| Formula | Space group | Case | Theory | Remark | Result | experiment |
|---|---|---|---|---|---|---|
| LaIr2Si2 | I4/mmm | - | r2SCAN | - | total DOS at the Fermi energy calculated with SOC 0.31 per eV per atom; cohesive energy Ec including the spin-orbit interaction 6.30 eV/atom | - |
| ScRu2Ga | Fm-3m | (331) surface | r2SCAN | - | surface energy per unit area 1.87 J m-2 | - |
| ZnGa2O4 | Imma | electrons | HSE06+SOC | - | Seebeck coefficient at 900 K and a carrier concentration of 1e+18 cm⁻³ -466 μV/K; Seebeck coefficient at 900 K and a carrier concentration of 1e+19 cm⁻³ -272 μV/K; Seebeck coefficient at 900 K and a carrier concentration of 1e+20 cm⁻³ -106 μV/K | - |
| Bi2Ga4O9 | Pbam | - | r²SCAN+D4 | - | atomic volume 12.9 Å^3/atom | volume 11.52 Å³/atom (293 K, diffraction) |
| SiO2 | Cc | Al-for-Si substitution, 4a site at (0, 0.13, 0) | r²SCAN with HSE06 band edges | further charges may be stable | (0/-1) defect level above the top of the valence band 2.78 eV; (0/-1) defect level below the bottom of the conduction band 4.72 eV | - |
| RhIrAl2 | P4/mmm | - | r2SCAN | - | C11 374 GPa; C12 162 GPa; C13 166 GPa; C33 367 GPa; C44 132 GPa; C66 134 GPa | - |
| InAl3N4 | Amm2 | - | PBEsol on HSE06 bands+SOC | - | μn (directional avg., T = 300 K) 1060 cm2/V·s; electron mobility μe in the loading direction at T = 300 K 996.4 cm2/V·s; average electron mobility perpendicular to the stress at 300 K 1091 cm2/V·s; hole mobility μh at 300 K (averaged over directions) 77.99 cm2/V·s; longitudinal hole mobility μh (along the stress, T = 300 K) 174.5 cm2/V·s; mean hole mobility transverse to the applied stress at 300 K 29.75 cm2/V·s | - |
| beta-CdIn2Se4 | I-4 | - | r²SCAN+rVV10 and r²SCAN | - | Frohlich constant for electrons 0.457; e⁻ polaron binding energy 11 meV; polaron mass for electrons 0.15 m_e; Fröhlich α (holes) 0.945; polaron binding energy for holes 23 meV; polaron effective mass mp* (holes) 0.71 m_e | - |
| Sn3Se4Te2 | P3m1 | at 1 GPa | r²SCAN+D3(BJ) | - | lowest ω_opt(Γ) (< 0 if imaginary) 19.74 1/cm | - |
| Ti5MnFe4 | P4/mmm | - | r2SCAN | - | imaginary part of the interband dielectric function at 0.5 eV 24; imaginary part of the interband dielectric function at 0.75 eV 13; imaginary part of the interband dielectric function at 1 eV 19; imaginary part of the interband dielectric function at 1.25 eV 23; imaginary part of the interband dielectric function at 1.5 eV 24; imaginary part of the interband dielectric function at 2 eV 35 | - |
| Ag2PtMoTe6 | P3 | - | r²SCAN+rVV10 | - | atomic volume 25.7 Å^3/atom | - |
| PbAmI4 | C2/m | - | r²SCAN+rVV10 | - | electron effective mass along the b axis 0.24 m_e; electron effective mass in a direction tilted 13 degrees from the perpendicular to the ab plane 0.80 m_e; electron effective mass in a direction tilted 13 degrees from the a axis 2.1 m_e | - |
| HfZr3N2 | P-3m1 | neutral Zr antisite on the Hf site, calculated in a cell of 36 atoms | r2SCAN | - | average nearest-neighbor outward relaxation at the defect site 0.028 angstrom; maximum host-atom displacement 0.029 angstrom | - |
| Lu2ZnC | P63/mmc | - | r2SCAN | - | crystallographic density Dx 9.256 g/cm3; average nearest-neighbor distance 2.571 angstrom; length of lattice vector a 3.499 angstrom; unit-cell edge length c 14.46 angstrom; average distance from the Lu site to its 3 nearest neighbors 2.405 angstrom | - |
| amorphous magnesium tin indium silicon oxide (Mg0.3Sn0.28In0.23Si0.19O1.585) | - | - | r²SCAN with HSE06's shift | a learned potential made the glass | refractive index n at λ = 633 nm 1.873 | - |
| Sc2Mg3Zr2 | Cmmm | - | r2SCAN | - | mean Sc Bader volume 16.0 Å³; mean Mg Bader volume 24.1 Å³; mean Zr Bader volume 30.1 Å³ | - |
| La2ZnPdO6 | R-3 | - | r2SCAN | - | atomic volume 12.4 Å^3/atom | - |
| Hf2ZrCo3 | Cmmm | - | r2SCAN | - | reflectivity at 450 nm 49 %; reflectivity at 550 nm 43 %; reflectivity at 633 nm 44 %; reflectivity at 650 nm 43 % | - |
| MgSnO3 | R3c | - | GW (G₀W₀@r²SCAN) | - | computed VBM–CBM gap 4.87 eV | MgSnO3 (phase not stated): optical gap 3.38 eV (film, direct allowed, spray-deposited from 1:1 Mg:Sn solution, annealed at 500 C, Tauc plot) |
| RbCdF3 | R-3c | - | r2SCAN | - | E_hull 0.0 meV/atom; cohesive energy per atom 3.60 eV/atom; crystallographic density Dx 4.94 g/cm3 | RbCdF3 (perovskite (cubic), Pm-3m): density 4.971 g/cm³ (298 K, X-ray) |
| SiSe2 | Ibam | - | HSE06+D3 | - | formation energy from the elements -0.48 eV/atom | formation enthalpy -180 kJ/mol (298 K, thermochemical tables) |
| HfSi2GeO8 | Cmmm | - | WC | doubtful: it includes the strain energy of another functional's geometry | formation energy from the elements -2.57 eV/atom | - |
| TaIrRhZn | I-4m2 | uniaxial [001] strain of +1.5%, laterally clamped | LAK | - | DOS within ~0.2 eV of EF 0.279 states/eV per atom; average Fermi velocity 7.374 10⁵ m/s; E_strained − E_unstrained 3.369 meV/atom; uniaxial stress (tension positive) 4.696 GPa | - |
| Cu3Au4Zn2 | C2/m | - | r2SCAN | - | bare Drude plasma energy 7.72 eV; minimum Drude plasma frequency over polarization directions 7.04 eV; localized surface plasmon resonance quality factor −ε1/ε2 at 633 nm 3.7; absorptance averaged over the solar spectrum in the opaque limit 20 %; daylight transmittance of a 10 nm film 49 %; energy width ΔE of the hyperbolic window 0.00 eV | - |